formula; space group; experimental value; functional; remark; result
Ba2MoO5; P1; -; DFT (r2SCAN); -; "energy above the hull (EAH) 77 meV/atom; cohesive energy 5.73 eV per atom; density 4.81 g/cc"
C12H12F4I2N2; P-1; -; r2SCAN+rVV10; -; "energy above the hull (EAH) 366 meV/atom; cohesive energy 4.52 eV per atom; density 2.33 g/cc; ΔE_f with SOC -0.250 eV per atom"
Eu2ScSbO6; Fm-3m, #225; -; DFT (r2SCAN); -; "energy above the hull (EAH) 84 meV/atom; cohesive energy 5.69 eV per atom; density 7.19 g/cc; ΔE_f with SOC -2.882 eV per atom"
KNa5Br6; C2/m, #12; -; r2SCAN+rVV10; -; "energy above the hull (EAH) 13 meV/atom; cohesive energy 3.11 eV per atom; density 3.22 g/cc"
Tl3Cd2SnF9; P-3m1, #164; -; DFT (r2SCAN); -; "energy above the hull (EAH) 62 meV/atom; cohesive energy 3.49 eV per atom; density 6.84 g/cc; ΔE_f with SOC -2.147 eV per atom"
RbK2CeCl6; P21/c, #14; -; r2SCAN+U; -; "energy above the hull (EAH) 34 meV/atom; density 2.52 g/cc"
NaUCl6; C2/m, #12; -; r2SCAN+rVV10; -; "energy above the hull (EAH) 0.0 meV/atom; cohesive energy 3.92 eV per atom; density 3.46 g/cc; ΔE_f with SOC -2.061 eV per atom"
ytterbium phosphate; I41/a, #88; YbPO4 (I41/amd): formation enthalpy -1937 kJ/mol (powder, 298 K, oxide-melt drop solution calorimetry); DFT (r2SCAN); -; "energy above the hull (EAH) 66 meV/atom; cohesive energy 5.81 eV per atom; density 7.07 g/cc; ΔE_f with SOC -3.001 eV per atom"
RbLiTeO3·2H2O; P1, #1; -; DFT (r2SCAN); -; "energy above the hull (EAH) 6 meV/atom; cohesive energy 3.71 eV per atom; density 3.16 g/cc; ΔE_f with SOC -1.362 eV per atom"
Ag2TcO2F4; C2/m; -; DFT (r2SCAN); -; "energy above the hull (EAH) 27 meV/atom; cohesive energy 3.92 eV per atom; density 5.51 g/cc"
Rb2Pm2PaS6; C2/m, #12; -; r2SCAN+rVV10; 4f levels left out; "energy above the hull (EAH) 17 meV/atom; density 4.33 g/cc; μ_net without 4f moments 1 μB per formula unit; ΔE_f with SOC -2.057 eV per atom"
Cs3USe4; P2/c; -; r2SCAN+rVV10; -; "energy above the hull (EAH) 0.0 meV/atom; cohesive energy 3.88 eV per atom; density 5.15 g/cc; ΔE_f with SOC -1.503 eV per atom"